Computed values

In experiments on Ca2CuO3 (Immm), the volume is 12.56 Å³/atom (diffraction). Ca2CuO3 [#71] was studied in vdW-DF2, where its volume equals 13.3 A^3/atom.

Pd12AuSn3 [#123] (uniaxially strained by +2% along [001]) was studied in SOGGA, where its volume equals 15.4 A^3/atom.

When WOF4 (C2/m) is measured, the volume is 14.86 Å³/atom (diffraction). Within DFT (LDA), WOF4 [#2] is found to have a volume of 13.0 A^3/atom.

Ti6CrIr5 [#65] was studied in DFT-r2SCAN, where its volume equals 14.6 A^3/atom.

RbCuCl4 [C2/c] was studied in r²SCAN+rVV10, where its volume equals 25.6 A^3/atom.

Within DFT-r2SCAN, EuCo2Ga8 [#55] is found to have a volume of 15.9 A^3/atom.

Within DFT-PBEsol, AuGaTe2 [P1] is found to have a volume of 27.9 A^3/atom.

Zr2CN [Fd-3m] was studied in DFT-r2SCAN, where its volume equals 12.6 A^3/atom.

In experiments on Bi3Se4 (R-3m) at ambient pressure, the volume is 29.67 Å³/atom (diffraction). Within r²SCAN+D3(BJ), Bi3Se4 [R-3m] (at 2 GPa) is found to have a volume of 27.6 A^3/atom.

Rb3ErBi2S6 [#12] was studied in r²SCAN+rVV10, where its volume equals 27.7 A^3/atom.

In6BiPt3 [#8] was studied in PET-OMat-S (machine-learned potential), where its volume equals 25.0 A^3/atom.

Experimentally, Nb3Te4 (P63/m) has a volume of 25.69 Å³/atom (diffraction). Nb3Te4 [#176] was studied in r²SCAN+SOC, where its volume equals 26.5 A^3/atom.

Sr2CoPdO4 [#7] was studied in r²SCAN+U, where its volume equals 14.2 A^3/atom.

LaFeSi [#129] (ε_biax = -1.5% in the (100) plane) was studied in r²SCAN+SOC, where its volume equals 19.6 A^3/atom.

Ag2HgSnTe2Se2 [#5] was studied in r²SCAN+rVV10, where its volume equals 30.2 A^3/atom.

ZrNb4Mn5 [#123] was studied in MACE-MPA-0 (machine-learned potential), where its volume equals 14.8 A^3/atom.